Calculated properties

At the r²SCAN+rVV10 level, AgLiCs2Po2 [P-4m2] shows a bulk elastic modulus of 19 GPa.
According to DFT-r2SCAN, Mo2CsSbO8 [Pcc2] has a net spin moment of 0.00 μ_B/atom.
According to r²SCAN+U, the aluminum vanadium oxide AlV2O4 [I41md] has a largest atom-resolved magnetic moment of 1.82 μB, a μ_0M_s of 0.00 T and an E(lowest non-FM order) − E(FM) of -193 meV per magnetic atom.
At the r²SCAN+U+rVV10 level, LiFeCl4 [P21/c] shows an atomic volume of 20.4 Å^3/atom.
At the DFT-r2SCAN level, YMgPt2 intermetallic [Fm-3m] shows a formation energy per atom of -1.06 eV per atom.
According to PET-OMat-S (machine-learned potential), O3-ScNaO2 has an atomic volume of 12.0 Å^3/atom. As measured, it has a volume of 11.77 Å³/atom (diffraction).
According to DFT-r2SCAN, the potassium thallium selenide KTlSe [Pnma] has a CBM effective mass of 0.63 mₑ.
According to r²SCAN+U, Mo2O5 [C2/c] has a formation energy per atom of -1.94 eV per atom.
According to DFT (LDA), a nanosheet of Hf2N2IBr (two layers, parallel, I over Br) has a theoretical lowest direct band-gap energy E_dir of 1.824 eV.
According to DFT-r2SCAN, the lanthanum thulium sulfide LaTm3S6 [P21/m] (remark: 4f moments left out) has a net spin moment of 0.00 μ_B/atom.
At the DFT-r2SCAN level, CaPtZn [F-43m] shows a net spin moment of 0.00 μ_B/atom.
At the LAK level, ferroelectric LiNbO3 [R3c] (at 8 GPa) shows a hole effective mass m_h* harmonically averaged over directions of 1.723 mₑ.
According to rev-vdW-DF2, matlockite-type bismuth oxybromide has a D_calc of 7.94 g cm⁻³ and an energy above the convex hull of competing phases of -89 meV/atom. In the lab, it shows a density of 8.08 g/cm³ (tetragonal, 298 K).
According to DFT-PBEsol, Cu2O (cuprous oxide) [Pn-3m] (at 4 GPa) (remark: without LO-TO splitting) has an ω_max(Γ) of 686 1/cm. As measured, Cu2O (cuprite, Pn-3m) at ambient pressure has a highest zone-centre phonon of 605 cm⁻¹ (single crystal, infrared reflectance with Kramers-Kronig transformation).
At the r²SCAN level, GaP containing 10^18.95 Zn atoms/cm³, grown at 1000 °C and anion richness 0.45 (0 = anion-poor, 1 = anion-rich) shows a log10 hole carrier concentration (cm-3) of 18.95, an acceptor level above the valence band maximum of 0.0431 eV, a log₁₀ of the concentration of compensating charges in cm⁻³ of 12.47 and a chemical potential excess over saturation of -0.706 eV.
At the DFT-r2SCAN level, CsCl-type AgLi (remark: doubtful) shows an average v_F of 9.470 10⁵ m/s.
At the DFT-PBE level, rock-salt zirconium nitride shows a DOS near E_F (about ±0.2 eV) of 0.342 states/eV per atom, an average v_F of 9.987 10⁵ m/s, an orientationally averaged unscreened plasma frequency of 8.720 eV and an orientationally averaged ρλ figure of merit of 6.677 10⁻¹⁶ Ω m². Experimentally, ZrN (Fm-3m) has a plasma energy of 7.35 eV (film, 295 K, Drude-Lorentz fit to published optical spectra).
At the DFT-r2SCAN level, YCo4Ni [P63/mmc] shows a net spin moment of 1.12 μ_B/atom.
At the DFT-r2SCAN level, SnKI2Br [Amm2] shows a theoretical lowest direct band-gap energy E_dir of 0.729 eV.
According to SCAN, the scandium lithium germanide ScLiGe [P63mc] has a DOS near E_F (about ±0.2 eV) of 0.202 states/eV per atom.
At the DFT-PBEsol level, the rubidium silver cadmium telluride RbAgCdTe2 [I-4m2] shows a formation energy per atom of -0.54 eV per atom.
At the AM05 level, Cd3Se2Te [P-3m1] shows a theoretical energy gap of 0.00 eV.
According to PET-MAD-S 1.6 (machine-learned potential), rock-salt hafnium carbide [Fm-3m] (+3% shear strain between [001] and [110]) has a minimum optical phonon frequency ω_min at the Γ point (imaginary modes negative) of 406.6 1/cm.
At the DFT-r2SCAN level, the lutetium neptunium fluoride LuNpF8 [P422] (remark: the magnetic order is undecided) shows a largest atom-resolved magnetic moment of 1.79 μB, a μ_0M_s of 0.19 T and an E(lowest non-FM order) − E(FM) of 0.0 meV per magnetic atom.
At the DFT (LDA) level, tetragonal perovskite barium titanate (+1% biaxial strain in the (100) plane, other dimensions held) shows a theoretical energy gap of 1.75 eV. As measured, unstrained BaTiO3 (tetragonal, P4mm) has a band gap of 3.3 eV.
According to r²SCAN+U, CoVO3 [P-1] has a D_calc of 5.21 g cm⁻³ and an energy above the convex hull of competing phases of 15 meV/atom.
At the r²SCAN+rVV10 level, Tl2CaHfS4 [C2/c] shows a D_calc of 6.42 g cm⁻³, an energy above the convex hull of competing phases of 1 meV/atom and an atomization energy per atom of 4.74 eV per atom.
At the PBEsol+D3(BJ)+SOC level, Zn2SeTe [P-4m2] (+2% uniaxial strain along [110]) shows a theoretical energy gap of 0.49 eV. When unstrained ZnSe0.5Te0.5 (alloy, F-43m) is measured, the band gap is 2.3 eV.
According to DFT-PBE, the scandium gallium fluoride ScGaF6 [R-3] (remark: doubtful) has a CBM effective mass of 0.97 mₑ.
According to DFT-PBE, w-aluminum nitride (-2% biaxial strain in the (0001) plane) has a theoretical lowest direct band-gap energy E_dir of 4.389 eV. Experimentally, unstrained AlN (wurtzite, P63mc) has a band gap of 6.3 eV (298 K).
At the r²SCAN+U level, the magnesium vanadium oxide MgV3O6 [P1] shows an E(lowest non-FM order) − E(FM) of 8 meV per magnetic atom.
According to PBEsol+DMFT at 600 K with a fixed double counting, FeGeAs2 [I-42d] (double counting: fixed, kelvin: 600) has a magnetic-ion character at the poorer band edge in DMFT, set to 0 if gapless or if a wide band determines the gap of 0.0 %.